Within r²SCAN, Rb2OsO5 (I4mm) is found to have a volume of 20.2 Å³/atom.

La3Ru2Ge3 (C2/m) was studied in r²SCAN+D3(BJ), where its volume equals 23.1 Å³/atom.

Cs3K2AuAs2 (R-3m) was studied in r²SCAN, where its volume equals 36.5 Å³/atom.

Within BLYP, SnF4 (I4/mmm) is found to have a volume of 16.9 Å³/atom. Experimentally, it has a volume of 13.01 Å³/atom (diffraction).